DFT results

| formula | space group | case | experimental value | theory | remark | result |
|---|---|---|---|---|---|---|
| MgZnTe2 (11-20) surface | R3m | top layer MgZnTe2, then MgZnTe2, from the bulk band edges | - | hybrid DFT (HSE06) | - | surface ionization energy 5.93 eV |
| BaHfF6 | R-3m | - | - | HLE16 | - | mean electronic relative permittivity 2.113; long-wavelength refractive index (mean over directions) 1.454; birefringence (extraordinary less ordinary index) 0.027 |
| Sc6Zr3In | P21/m | - | - | DFT (r2SCAN) | - | states at the Fermi level 0.78 per eV per atom |
| Ti3Ni3Zn2Ga | Amm2 | - | - | DFT (r2SCAN) | - | energy of formation -0.42 eV/atom |
| U5Ge4 | P63/mcm | - | - | DFT (r2SCAN) | - | mean energy of a set of vacancies 0.94 eV |
| LaScGa6 | P4/mmm | Ge substituting for Ga (next to 8 Ga, 2 La and 2 Sc), 1 in 24 | - | r²SCAN+rVV10 | - | density of states within about 0.4 eV of the Fermi level 0.406 states/eV per atom |
| Tb4CoCd | F-43m | - | - | DFT (r2SCAN) | - | volume 25.0 Å³/atom |
| ZrSiO4 | I41/amd | - | bulk modulus = 224.5 GPa (single crystal, isothermal) | r²SCANh | - | bulk modulus 233 GPa |
| CuAlBr4 | P-42c | n-type carriers | - | HSE06+SOC | - | highest power factor over relaxation time (300 K) 2.3 ×10¹⁰ W/(m K² s); highest power factor over relaxation time (600 K) 6.3 ×10¹⁰ W/(m K² s); highest power factor over relaxation time (900 K) 11 ×10¹⁰ W/(m K² s) |
| CaSnO3 | Imma | n-type carriers | - | r²SCAN+SOC | - | highest power factor over relaxation time (300 K) 2.6 ×10¹⁰ W/(m K² s); highest power factor over relaxation time (600 K) 7.2 ×10¹⁰ W/(m K² s); highest power factor over relaxation time (900 K) 13 ×10¹⁰ W/(m K² s) |
| BaSr2Y4O9 | R3 | - | - | GAM | doubtful: it includes the strain energy of another functional's geometry | energy of mixing from Sr3Y4O9 and Ba3Y4O9 in the R3 structure 1.817 meV/atom |
| MgAl2Te4 | I-42m | - | - | r²SCAN and r²SCAN+rVV10 | - | static permittivity 8.6 |
| Cs2LiMoF6 | Fm-3m | - | - | PBEsol+DMFT | - | largest lasting moment of a d shell in the paramagnet 2.866 μB; largest instantaneous moment of a d shell 2.960 μB |
| NiIrZnIn | F-43m | - | - | DFT (r2SCAN) | - | permittivity at 633 nm (ε1) -4.5; permittivity at 633 nm (ε2) 17 |
| Na2AgPbCl8 | P-1 | - | - | r²SCAN+rVV10 shifted to the HSE06 gap | - | calculated onset above band gap 0.03 eV; onset of direct absorption at 10 per μm 1.69 eV; direct absorption at 589 nm 1.0 per μm; efficiency of an ideal solar cell 0.5 μm thick by direct absorption 21.9 % |
| Sc2CoCuC | P4/mmm | - | - | DFT (r2SCAN) | - | unscreened plasma energy of free electrons 2.99 eV; lowest plasmon 14.45 eV; sunlight absorbed by an opaque piece 49 %; daylight through a 10 nm film 31 %; width of hyperbolic range 0.00 eV; mean interband ε2 from 800 to 2500 nm 27 |
| CuTeSeCl | P21/c | - | - | r²SCAN+rVV10 | - | mean Bader charge (Cu) 0.50 e; mean Bader charge (Te) 0.47 e; mean Bader charge (Se) -0.33 e; mean Bader charge (Cl) -0.65 e |
| K2TaNbO6 | R3 | - | - | optB88-vdW | - | energy of mixing from KNbO3 and KTaO3 in the R-3 structure 1.382 meV/atom |
| Cs3RbAs4H4 | P1 | under 3 GPa pressure | - | DFT (PBEsol) | without LO-TO splitting | top optical phonon 1943 cm-1 |
| MnRuPtZn | F-43m | - | - | r²SCAN+SOC | - | orbital moments (spins along [110], Ru) -0.024 μB |
| PdSi4P4 | P1 | at T = 600 K | - | DFT (r2SCAN) | - | frequency below which heat is carried (50%) 61 cm-1; frequency below which heat is carried (90%) 137 cm-1 |
| BaGa12O19 | P63mc | at 300 K | - | DFT (r2SCAN) | - | lattice thermal conductivity 3.6 W/(m K); isotopically pure lattice thermal conductivity 3.6 W/(m K); lattice thermal conductivity in 100 nm grains 2.8 W/(m K); lattice thermal diffusivity 1.2 mm²/s; isochoric heat capacity 2.96 MJ/(m³ K); heat capacity weighted anharmonic linewidth percent of frequency 2.2 |
| Nb2Rh2GaSb (001) surface | I-42d | top layer 2 Rh, then Nb2GaSb, from the bulk band edges | - | DFT (r2SCAN) | - | surface ionization energy 4.50 eV |
| BaAg2Al3 | P6/mmm | - | - | DFT (r2SCAN) | - | volume 21.5 Å³/atom |
| SrLaRh | P3m1 | - | - | r²SCAN+rVV10 | - | states at the Fermi level 0.37 per eV per atom |
| zinc-blende AlAs | F-43m | - | bulk modulus = 77 GPa (zincblende) | DFT (r2SCAN) | - | bulk modulus 76 GPa |
| BaPtGa3 (112) surface | I4mm | top layer Ga, then BaGa2 | - | DFT (r2SCAN) | - | work function 3.33 eV |
| AgPb2Br5 | C2/c | - | - | r²SCAN and r²SCAN+rVV10 | - | highest polar longitudinal frequency 155 cm-1 |
| AsTe2 | P-3m1 | - | - | r²SCAN+rVV10 | - | electrons per atom (filled shells, As 4s) 1.9; band centre from the Fermi level (filled shells, As 4s) -10.75 eV; electrons per atom (filled shells, As 4p) 3.2; band centre from the Fermi level (filled shells, As 4p) -3.78 eV; electrons per atom (filled shells, Te 5s) 1.9; band centre from the Fermi level (filled shells, Te 5s) -11.41 eV |
| MgPtGe | Pnma | - | - | DFT (r2SCAN) | - | quadrupole coupling size (Ge) 28.1 MHz; highest NQR line (Ge) 4.33 MHz |
| Pt3Cu2 | R-3m | - | - | hybrid DFT (HSE06) | without LO-TO splitting | top optical phonon 238 cm-1 |
| La2SbSe | R-3m | - | - | DFT (r2SCAN) | - | energy of formation -1.89 eV/atom |